Simulation summary

Within HSE06+D3, Bi$_2$Ge$_2$Se$_5$ (P$\bar{3}$m1) is found to have a calculated band-gap energy of 0.6 eV. CaBeAsF (P4/nmm) was studied in HSE06, where its calculated band-gap energy equals 1.8 eV. Within HSE06, Y$_2$CTe (P6$_3$/mmc) is found to have a calculated band-gap energy of 0.0 eV. Within vdW-DF-cx, a Mg$_4$Zn$_3$(0001) slab (P6$_3$/m) (11.5 Å thick film) is found to have a calculated band-gap energy of 0.0 eV. Zr2MnRu5B2 (P4/mbm) was studied in r2SCAN, where its calculated band-gap energy equals 0.0 eV. BeCoSi$_2$O$_6$ (Ibam) was studied in HSE06, where its calculated band-gap energy equals 5.0 eV. Within r2SCAN, TaNi$_2$B$_4$ (Immm) (at 4.5 GPa) is found to have a calculated band-gap energy of 0.0 eV. MnFeP2 (Pmn21) was studied in HSE06, where its calculated band-gap energy equals 0.0 eV. Within HSE06, HfSeH2 (R3m) (-0.75% biaxial strain in the (0001) plane) is found to have a calculated band-gap energy of 1.1 eV. Experimentally, LaGe2 (I41/amd) has a band gap of 0 eV (ThSi2 type (tI12), a metal, no gap). α-ThSi2-type lanthanum digermanide was studied in TPSS, where its calculated band-gap energy equals 0.0 eV. Within HSE06, NaMg$_2$InTe$_4$ (I$\bar{4}$2m) is found to have a calculated band-gap energy of 2.7 eV. Experiment gives unstrained GaP0.5As0.5 (alloy, F-43m) a band gap of 2.0 eV (300 K). Within GW (G₀W₀@r²SCAN), ordered GaP$_{0.5}$As$_{0.5}$ (Cm) (+3% (010) biaxial strain) is found to have a calculated band-gap energy of 1.5 eV. Within r2SCAN, Rb$_4$KCu$_3$F$_{12}$ (I4/mmm) is found to have a calculated band-gap energy of 0.5 eV. PuOs$_2$Si$_2$ (I4/mmm) was studied in HSE06, where its calculated band-gap energy equals 0.0 eV. CaLi$_4$P$_2$ (R$\bar{3}$m) was studied in PBEsol, where its calculated band-gap energy equals 1.0 eV. When unstrained YC2 (I4/mmm) is measured, the band gap is 0 eV (a metal, no gap). Within HISS, tetragonal yttrium dicarbide (I4/mmm) ([110] axis strained uniaxially by +2%) is found to have a calculated band-gap energy of 0.0 eV. Within mBJ, Cu$_2$Al$_2$S$_3$Te (C2) (+2.25% (100) biaxial strain) is found to have a calculated band-gap energy of 1.8 eV. Within HSE06, RbLiHfTeO$_6$ (R3) is found to have a calculated band-gap energy of 4.5 eV. Sc$_3$MoRu$_4$ (P4/mmm) was studied in HSE06, where its calculated band-gap energy equals 0.0 eV. Nb$_2$VCu$_2$ (Fmmm) was studied in HSE06, where its calculated band-gap energy equals 0.0 eV. Cs2KAlCl6 (Fm-3m) was studied in r²SCAN0, where its calculated band-gap energy equals 7.4 eV. Within HSE06, In$_3$Se$_2$ (R$\bar{3}$m) is found to have a calculated band-gap energy of 0.0 eV. Within r2SCAN, MgGe4O9 (P321) is found to have a calculated band-gap energy of 3.2 eV. BiCoF$_5$ (C2/c) was studied in r²SCAN+U, where its calculated band-gap energy equals 3.9 eV.